compound  space group  system  theory  cell volume per atom [Å3/atom]  observed
Ca$_5$Au  Pnma  -  DFT-r2SCAN  36.7  -
In2Al3P5  I-4m2  at 3 GPa  PBE0  21.7  -
Y$_3$Ru$_2$In  P4/mmm  -  PET-MAD-S 1.6 (machine-learned potential)  21.7  -
CuZn$_3$  Pmm2  -  DFT-r2SCAN  13.2  -
Ca$_2$PF  R-3m  -  DFT-r2SCAN  20.8  -
CrB-type tantalum monoboride  -  (001) in-plane biaxial strain of +0.8%  HSEsol  11.1  unstrained TaB (Cmcm): volume = 11.21 Å³/atom (diffraction)
CoPdMnNi  R-3m  4 + 4 superlattice  DFT-PBEsol  11.6  -
alpha-Fe2O3  R-3c  -  vdW-DF3-opt2  9.8  volume = 10.06 Å³/atom (diffraction)
TiNbCo$_4$  P4$_1$22  -  DFT-PBEsol  11.9  -
HfSeTe  Immm  at 4.5 GPa  r2SCAN+D3(BJ)  31.1  -
ScRhPtCu  F-43m  -  DFT-r2SCAN  14.9  -
NaBeVO$_4$  I-4  -  DFT-r2SCAN  12.8  -
Na$_2$BaSiSe$_4$  I-42m  -  DFT-r2SCAN  28.1  -
IrNi$_2$Cu$_2$Al$_5$  P4mm  -  DFT-r2SCAN  12.5  -
K$_2$ZnZrS$_4$  P2/m  -  WC  22.2  -
ordered In$_{0.5}$Ga$_{0.5}$Te  I4/mcm  uniaxial [100] strain of -1%  MACE-MPA-0 (machine-learned potential)  31.3  -
MnFe$_2$Sn$_3$  Cmmm  -  DFT-r2SCAN  18.8  -
AgCuHgSiSe$_4$  I-4  -  optPBE-vdW  25.4  -
Zr$_5$Hg  P4/mmm  -  DFT (LDA)  21.1  -
ZrZn$_2$Sb  I-4m2  -  DFT-PBEsol  18.1  -
Pd$_3$FeZn$_2$  P4/mmm  -  MS-B86bl  13.9  -
CaHN  I4mm  -  r2SCAN+D3(BJ)  11.5  -
Ag8Li  P-3m1  -0.75% uniaxial strain along [0001]  DFT-r2SCAN  17.0  -
InAl2NAs2  P3m1  -1% biaxial strain in the (0001) plane  rMS-RPBEl  20.4  -